In2Ir2O7 (Fd-3m, 88 atoms per cell, 295 K, powder X-ray diffraction) by measurement -> cell volume 996.5 Å³
NaFeAs (anti-PbFCl structure, P4/nmm, Z = 2, Na-deficient) by measurement -> cell volume 109.8 Å³
NiO (Fm-3m, Z = 4, diffraction) by measurement -> cell volume 72.96 Å³
CeNiC2 (orthorhombic CeNiC2-type, Amm2, Z = 2, 300 K, Amm2 setting, powder XRD) by measurement -> cell volume 108.6 Å³
CrAgSe2 (R3m, hexagonal axes, Z = 3, 300 K, diffraction) by measurement -> cell volume 248.9 Å³
CrB (Cmcm, 8 atoms per cell) by measurement -> cell volume 68.79 Å³
C16H22Cl6F2N2Sn (P-1, Z = 1, 293 K, diffraction) by measurement -> cell volume 584.5 Å³
SrCdBi2 (SrZnBi2 type, I4/mmm, Z = 4, single crystal, X-ray diffraction) by measurement -> cell volume 491.5 Å³